First-principles data

Calculations on the InN (11-20)/tetragonal GeO2 (110) heterointerface with r²SCAN+rVV10 with HSE06 band edges yield a ΔEv (InN relative to GeO2) of 1.31 eV and a ΔEc (InN relative to GeO2) of -1.76 eV.
Calculations on Y6AlSb2 (space group P-62m) with r²SCAN+rVV10 yield a shear modulus μ of 36.2 GPa, a Young's modulus E of 91.3 GPa, a transverse contraction ratio of 0.26, a mass density of 5.27 g/cm3, a bulk modulus B of 62.7 GPa and a universal anisotropy index A^U of 0.17.
Calculations on monoclinic C7H5N3OS (space group P2_1/c) with r²SCAN+rVV10 yield a modulus of the sulfur nuclear quadrupole coupling e²Qq/h of 35.5 MHz and a highest S NQR frequency of 19.0 MHz.
With HSEsol, we obtain for the (010) monoclinic Mg6SSe5 surface (space group C2/m) (film 5.7 angstroms in thickness) a surface ionisation energy of 5.1 eV.
Calculations on KDyP4O12 (space group C2/c) with r²SCAN shifted to the HSE06 gap (remark: 4f levels left out) yield a lowest photon energy with direct absorption coefficient α_dir ≥ 1 μm⁻¹ of 8.26 eV, a calculated energy difference ΔE (absorption onset minus band gap) of 0.80 eV, a lowest photon energy with direct absorption coefficient α_dir ≥ 10 μm⁻¹ of 8.95 eV, an α_dir(589 nm) of 0.00 per μm and a limiting efficiency of a 0.5-micrometre-thick solar cell based on the direct absorption spectrum of 0.0 %.
With r²SCAN+rVV10, we obtain for monoclinic Sn2TeSe6 (space group C2/m) a convex hull distance ΔE_hull of 8 meV/atom, an E_coh of 3.14 eV per atom, a mass density of 5.74 g/cm3 and a formation energy E_f calculated with spin–orbit coupling (SOC) of -0.285 eV per atom.
Calculations on orthorhombic SrZnF4 (space group Cmc2_1) with r2SCAN meta-GGA yield a c-axis electron effective mass of 0.54 m₀, an electron effective mass along a of 0.54 m₀ and an electron effective mass along the b axis of 0.57 m₀.
With r²SCAN+rVV10, we obtain for triclinic BiHg2I2 (space group P-1) an average Bader charge of Bi of 0.52 e, an average Bader charge of Hg of 0.13 e and an average Bader charge of I of -0.39 e.
Calculations on Zr4Cu (space group I4/mmm) with MACE-MPA-0 (machine-learned potential) yield a G_Hill of 32.96 GPa, a VRH Young's modulus of 88.81 GPa, an elastic stiffness coefficient c11 of 145.2 GPa, an elastic stiffness coefficient c12 of 54.68 GPa, an elastic stiffness coefficient c13 of 88.14 GPa and an elastic stiffness coefficient c33 of 119.1 GPa.
With r²SCAN+rVV10, we obtain for trigonal In3TeI7 (space group P3m1) a convex hull distance ΔE_hull of 18 meV/atom, an E_coh of 2.45 eV per atom, a mass density of 5.48 g/cm3 and a formation energy E_f calculated with spin–orbit coupling (SOC) of -0.566 eV per atom.
With HSE06 hybrid DFT, we obtain for VCoP (space group Pnma) a largest eigenvalue of the hole effective mass tensor of 2.8 m₀, a valence-band density-of-states effective mass of 2.5 m₀ and a valence band effective density of states Nv at 300 K of 9.9e+19 per cm³.
With r2SCAN meta-GGA, we obtain for the (101) orthorhombic Mg2InGa4 surface (space group Imm2) a γ_surf of 0.7 J m⁻².
With r²SCAN+rVV10, we obtain for monoclinic Tl3PbPu2S6 (space group C2/m) a convex hull distance ΔE_hull of 0.0 meV/atom, an E_coh of 4.21 eV per atom, a mass density of 7.71 g/cm3 and a formation energy E_f calculated with spin–orbit coupling (SOC) of -1.155 eV per atom.
Calculations on monoclinic C10H6B2F4N4 (space group C2/m) with HSE06+BSE yield a binding energy of the lowest zero-momentum exciton of 1.539 eV, an energy of the first bright exciton of 3.492 eV and a n at 589 nm including e–h interaction of 1.806.
Calculations on orthorhombic LaRhGa2 (space group Cmmm) with r2SCAN meta-GGA yield a real dielectric function ε1(633 nm) of -3.0 and an imaginary part of the relative permittivity at 633 nm of 14.
With r2SCAN meta-GGA, we obtain for tetragonal AuInF6 (space group P4_12_12) a Bader volume averaged over Au sites of 17.6 Å^3, a Bader volume averaged over In sites of 10.6 Å^3 and a Bader volume averaged over F sites of 13.5 Å^3.
With DFT (PBEsol), we obtain for cubic ordered Cd0.75Zn0.25O (space group P-43m) (-0.5% (110) biaxial strain) (remark: without LO-TO splitting) a maximum zone-center phonon frequency (no LO-TO splitting) of 495 1/cm.
Calculations on Ca2CuGa (space group P21/m) with r2SCAN meta-GGA yield an interband ε2 at 0.5 eV of 74, an interband ε2 at 0.75 eV of 56, an interband ε2 at 1 eV of 26, an interband ε2 at 1.25 eV of 18, an interband ε2 at 1.5 eV of 16 and an interband ε2 at 2 eV of 9.0.
Calculations on the NbTe2 (20-1)/AgBr (110) interface, coincidence cell 2 with r²SCAN+rVV10 yield a d_min (film–substrate) of 2.80 Å and a dipole potential step across the interface of -0.867 eV.
Calculations on Y4CuS3 (space group Cmmm) with r2SCAN meta-GGA yield a N(EF) of 0.63 per eV per atom.
With r²SCAN with HSE06 band edges, we obtain for a Ni_In center in monoclinic ordered In0.125Al0.875N (space group Cm) a N_unpaired (q = +2) of 1, a N_unpaired (q = +1) of 2, a N_unpaired (q = 0) of 3 and a N_unpaired (q = -1) of 2.
With DFT-LDA, we obtain for monoclinic C6H4Br2S (space group P2_1/c) (pressure: 0.5 GPa) a hole eff. mass (directional harmonic avg.) of 2.243 m₀.
With a hydrogen-like model (on r²SCAN+rVV10's band mass), we obtain for a Tl_Ge center in rhombohedral GeAs2Se4 (space group R-3m) (remark: a hydrogen-like estimate) a defect acceptor level above the valence band edge of 0.00 eV and a deepest defect level measured from the nearest band edge of 0.00 eV.
With HSE06 hybrid DFT, we obtain for NiCu2Al (space group P4/mmm) a minimum optical phonon frequency ω_min at the Γ point (imaginary modes negative) of 158.8 1/cm.
With HSE06 hybrid DFT, we obtain for cubic Cs3CeF6 (space group Fm-3m) a calculated smallest valence-to-conduction band separation at the same k-point of 3.00 eV.
With r2SCAN meta-GGA, we obtain for Sr4RhTaO8 (space group Cmmm) a bulk/shear modulus ratio of 1.85, a longitudinal sound velocity of 6.16 km s⁻¹, a transverse sound velocity of 3.45 km s⁻¹, an average speed of sound of 3.84 km s⁻¹, a Debye temperature θD of 474 K and a minimum phonon thermal conductivity of 1.2 W m-1 K-1.
With r²SCAN with HSE06 band edges, we obtain for a V_Ca center in orthorhombic Ca2Pb (space group Pnma) (Wyckoff position 4c at (0.16, 0.25, 0.57), growth conditions giving the defect its lowest formation energy) (remark: further charges may be stable) an energy of formation for net charge -2 with the electron chemical potential at the VBM of 1.04 eV.
With HSE06+D3, we obtain for Kr (space group Im-3m) (at 1.5 GPa) a calculated lowest direct bandgap of 8.782 eV. Experimentally, Kr (solid, Fm-3m) at ambient pressure has a band gap of 11.61 eV.
Calculations on rhombohedral perovskite LaAlO3 with rVV10 yield an aggregate shear modulus of 96.2 GPa, an isotropic modulus of elasticity E of 245 GPa, an isotropic Poisson ratio ν of 0.276, an elastic stiffness coefficient c11 of 320 GPa, an elastic stiffness coefficient c12 of 131 GPa and an elastic stiffness coefficient c13 of 95.0 GPa. Experiment gives it a C11 of 337 GPa (Brillouin scattering and ultrasound), a C12 of 151 GPa (Brillouin scattering and ultrasound) and a C13 of 93 GPa (Brillouin scattering and ultrasound).
Calculations on orthorhombic Y2TiS5 (space group Pnma) with r2SCAN meta-GGA yield a m*h,∥c of 0.44 m₀, a hole mass along the b-axis of 0.64 m₀ and a hole effective mass along [100] of 0.96 m₀.
With HSE06 hybrid DFT, we obtain for tetragonal CaCdF4 (space group P4/mmm) a calculated smallest valence-to-conduction band separation at the same k-point of 6.66 eV.
Calculations on a Li_Be center in tetragonal BeZnGe2As4 (space group I-4) (growth conditions giving the lowest defect formation energy) with r²SCAN with HSE06 band edges yield a defect formation energy at mid-gap of 0.27 eV.